Compound  Space group  Case  Functional  Remark  Volume [Å³ per atom]  experimental value
SrZrO3  Imma  -  DFT (r2SCAN)  -  13.9  SrZrO3 (Pnma): volume = 13.79 Å³/atom (diffraction)
orthorhombic CdHg3S2Te2  Amm2  -  DFT (r2SCAN)  -  30.5  -
tetragonal Ra2ZnGe2O7  P-421m  -  DFT (r2SCAN)  -  17.0  -
corundum-type Ga2O3  -  -1.2% biaxial strain in the (10-10) plane  SevenNet-0 (machine-learned potential)  -  9.9  unstrained Ga2O3 (C2/m): volume = 10.44 Å³/atom (273 K, diffraction)
monoclinic Cs2Ac2PuO6  C2/m  -  DFT (r2SCAN)  -  23.5  -
trigonal RbAlBiH  P3m1  -  DFT (LDA)  -  26.1  -
body-centered orthorhombic BeH2  -  -  PBE+D3  -  7.2  volume = 8.09 Å³/atom (diffraction)
CS2  P42/mnm  -  r2SCAN+D3(BJ)  -  26.9  -
t-Fe3B  I-4  -  DFT (r2SCAN)  -  9.8  -
monoclinic KCu2Mg2V3O12  C2/c  -  DFT (r2SCAN)  -  12.2  volume = 12.31 Å³/atom (diffraction)
orthorhombic ZnC4N6  Pnma  -  r2SCAN+rVV10  -  15.0  volume = 15.53 Å³/atom (123 K, diffraction)
monoclinic Mg2Te3O8  C2/c  -  DFT (r2SCAN)  -  14.6  -
tetragonal Ta3Ga  P4/nmm  -  DFT (r2SCAN)  -  17.5  -
ReAu5  Amm2  -  DFT (PBEsol)  -  16.5  -
tetragonal Cs2RbZrOF5  I4mm  -  DFT (r2SCAN)  -  21.4  -
monoclinic C22H27Cl2NPb  C2  -  r2SCAN+rVV10  -  10.0  -
trigonal Al6Se5S  P3m1  -3% biaxial strain in the (0001) plane  HSE06+D3  -  23.6  -
C14H12Ag2N2O4  C2/c  -  r2SCAN+rVV10  -  9.7  -
Bi12SiO20  I23  -  DFT (r2SCAN)  -  16.6  volume = 15.63 Å³/atom (diffraction)
Bi2MnTe4  R-3m  -  r2SCAN+rVV10  -  32.0  volume = 31.69 Å³/atom (diffraction)
monoclinic CrPd6Au2  C2/m  -  MACE-MPA-0 (machine-learned potential)  not the ground state  15.9  -
monoclinic Zn4SSe3  Cm  -1.5% biaxial strain in the (001) plane  DFT (r2SCAN)  -  21.6  -
rhombohedral LuAuO2  R-3m  -  DFT (r2SCAN)  -  15.6  -
cubic ScRhTe  F-43m  +2.25% biaxial strain in the (001) plane  hybrid DFT (HSE06)  -  20.9  -